DFT results

- C20H12Ag2O4 (C2/c): r2SCAN+rVV10 shear modulus 10.0 GPa, Young's modulus 25.4 GPa, Poisson ratio 0.27, density 2.27 g/cm³, hydrostatic bulk modulus 10.7 GPa, universal anisotropy index 11
- Pd2SnU2 (P4/mbm): r2SCAN meta-GGA shear modulus 32.5 GPa, Young's modulus 87.5 GPa, Poisson ratio 0.35, density 11.8 g/cm³, hydrostatic bulk modulus 96.1 GPa, universal anisotropy index 0.51
- AlLaSn (P3m1): r2SCAN meta-GGA shear modulus 40.4 GPa, Young's modulus 98.8 GPa, Poisson ratio 0.22, density 5.79 g/cm³, hydrostatic bulk modulus 54.9 GPa, universal anisotropy index 1.2
- Ti2CrMn5B2 (P4/mbm): r2SCAN meta-GGA shear modulus 115 GPa, Young's modulus 268 GPa, Poisson ratio 0.17, density 6.51 g/cm³, hydrostatic bulk modulus 134 GPa, universal anisotropy index 0.44
- As2CoNi (P-3m1): r2SCAN meta-GGA shear modulus 65.4 GPa, Young's modulus 172 GPa, Poisson ratio 0.31, density 8.06 g/cm³, hydrostatic bulk modulus 152 GPa, universal anisotropy index 0.16
- GdMg2Rh (Cmcm): r2SCAN meta-GGA shear modulus 28 GPa, Young's modulus 74 GPa
- C7H7N2NdO8 (P-1): r2SCAN+rVV10 shear modulus 13.8 GPa, Young's modulus 36.1 GPa, Poisson ratio 0.31, density 2.61 g/cm³, hydrostatic bulk modulus 26.7 GPa, universal anisotropy index 2.8
- B2Ni2Tb (C2/c): r2SCAN meta-GGA shear modulus 72.6 GPa, Young's modulus 191 GPa, Poisson ratio 0.32, density 8.22 g/cm³, hydrostatic bulk modulus 173 GPa, universal anisotropy index 0.85
- BaCo3H2O10V2 (R-3m): r2SCAN+U shear modulus 37.6 GPa, Young's modulus 99.8 GPa, Poisson ratio 0.33, density 4.51 g/cm³, hydrostatic bulk modulus 95.9 GPa, universal anisotropy index 0.35
- DyRhSn (P-62m): r2SCAN meta-GGA shear modulus 44.8 GPa, Young's modulus 119 GPa, Poisson ratio 0.33, density 10.2 g/cm³, hydrostatic bulk modulus 118 GPa, universal anisotropy index 0.52
- AuCs2H (Cmcm): r2SCAN+rVV10 shear modulus 6.1 GPa, Young's modulus 15.8 GPa, Poisson ratio 0.29, density 5.35 g/cm³, hydrostatic bulk modulus 12.6 GPa, universal anisotropy index 1.1
- Mg2Rh3Zr (P-3m1): r2SCAN meta-GGA shear modulus 70.1 GPa, Young's modulus 182 GPa, Poisson ratio 0.30, density 7.93 g/cm³, hydrostatic bulk modulus 150 GPa, universal anisotropy index 0.02
- ordered SnSe0.8S0.2 (C2/m): r2SCAN+rVV10 shear modulus 32.7 GPa, Young's modulus 82.2 GPa, Poisson ratio 0.26, density 5.95 g/cm³, hydrostatic bulk modulus 56.4 GPa, universal anisotropy index 2.1
- InMo2Se6V (P3m1): r2SCAN meta-GGA shear modulus 15 GPa, Young's modulus 39 GPa
- Al2O3 (aluminum oxide) (C2/m): r2SCAN meta-GGA shear modulus 64 GPa, Young's modulus 166 GPa; vs measured: Al2O3 (phase not stated): shear modulus = 155 GPa (300 K), Young's modulus = 390 GPa (filament)
- LiCuSi (Pnma): DFT (PBEsol) shear modulus 34 GPa, Young's modulus 89 GPa
- C5H6BiCl4N (Cc): r2SCAN+rVV10 shear modulus 4.2 GPa, Young's modulus 11.4 GPa, Poisson ratio 0.37, density 2.79 g/cm³, hydrostatic bulk modulus 13.4 GPa, universal anisotropy index 4.7
- C2CoLu (Amm2): r2SCAN meta-GGA shear modulus 108 GPa, Young's modulus 272 GPa, Poisson ratio 0.26, density 9.50 g/cm³, hydrostatic bulk modulus 177 GPa, universal anisotropy index 0.50
- BiPd3 (Pmma): r2SCAN meta-GGA shear modulus 30.3 GPa, Young's modulus 84.6 GPa, Poisson ratio 0.40, density 12.7 g/cm³, hydrostatic bulk modulus 138 GPa, universal anisotropy index 0.19
- MoSiY (Pnma): r2SCAN meta-GGA shear modulus 74.9 GPa, Young's modulus 187 GPa, Poisson ratio 0.25, density 6.15 g/cm³, hydrostatic bulk modulus 122 GPa, universal anisotropy index 0.61
- V3MoO6 (R3): r2SCAN+U shear modulus 62 GPa, Young's modulus 170 GPa
- Ba2Ga4SnZn3 (P-4m2): r2SCAN meta-GGA shear modulus 27.8 GPa, Young's modulus 70.6 GPa, Poisson ratio 0.27, density 6.30 g/cm³, hydrostatic bulk modulus 51.7 GPa
- CrB2 (R-3m): r2SCAN meta-GGA shear modulus 251 GPa, Young's modulus 579 GPa, Poisson ratio 0.15, density 5.25 g/cm³, hydrostatic bulk modulus 278 GPa, universal anisotropy index 0.02; vs measured: CrB2 (P6/mmm): shear modulus = 175 GPa (single crystal, 300 K, rectangular parallelepiped resonance), Young's modulus = 540 GPa, Poisson's ratio = 0.207 (300 K, Hill average of measured elastic constants), density = 5.2 g/cm³ (theoretical density), bulk modulus = 240.2 GPa (single crystal, 300 K, rectangular parallelepiped resonance)
- AuPd4Ti4 (I4/mmm): r2SCAN meta-GGA shear modulus 47.8 GPa, Young's modulus 131 GPa, Poisson ratio 0.37, density 9.60 g/cm³, hydrostatic bulk modulus 166 GPa, universal anisotropy index 0.83
- ThO2 (Fm-3m): r2SCAN meta-GGA shear modulus 93.9 GPa, Young's modulus 244 GPa, Poisson ratio 0.30, density 9.98 g/cm³, hydrostatic bulk modulus 200 GPa, universal anisotropy index 0.35; vs measured: shear modulus = 100.6 GPa (ceramic, pore-free), Young's modulus = 241 GPa, Poisson's ratio = 0.297 (polycrystal, 298 K, resonance), density = 10.03 g/cm³ (fluorite, pycnometry), bulk modulus = 193 GPa (298 K)
- RuPt2 (Immm): r2SCAN meta-GGA shear modulus 111 GPa, Young's modulus 293 GPa, Poisson ratio 0.32, density 18.4 g/cm³, hydrostatic bulk modulus 268 GPa, universal anisotropy index 0.24
- Pd5Ag2Sn (I4/mmm): r2SCAN meta-GGA shear modulus 48.7 GPa, Young's modulus 132 GPa, Poisson ratio 0.35, density 11.2 g/cm³, hydrostatic bulk modulus 150 GPa, universal anisotropy index 1.6
- CdGe2Tb2 (P4/mbm): r2SCAN meta-GGA shear modulus 52.6 GPa, Young's modulus 130 GPa, Poisson ratio 0.23, density 8.53 g/cm³, hydrostatic bulk modulus 81.3 GPa, universal anisotropy index 0.77
- KH3PO3F (P21/c): r2SCAN meta-GGA shear modulus 8.0 GPa, Young's modulus 20.4 GPa, Poisson ratio 0.28, density 2.09 g/cm³, hydrostatic bulk modulus 15.1 GPa, universal anisotropy index 1.3
- HfCoZn3 (P21/m): r2SCAN meta-GGA shear modulus 37.2 GPa, Young's modulus 101 GPa, Poisson ratio 0.36, density 9.76 g/cm³, hydrostatic bulk modulus 120 GPa, universal anisotropy index 5.3
- C4H6CuO6 (P2_1/c): r2SCAN+rVV10 shear modulus 13.7 GPa, Young's modulus 32.5 GPa, Poisson ratio 0.19, density 2.39 g/cm³, hydrostatic bulk modulus 13.8 GPa, universal anisotropy index 4.8
- Ho2O4Sr (Pnma): r2SCAN meta-GGA shear modulus 72.0 GPa, Young's modulus 182 GPa, Poisson ratio 0.26, density 7.95 g/cm³, hydrostatic bulk modulus 124 GPa, universal anisotropy index 0.18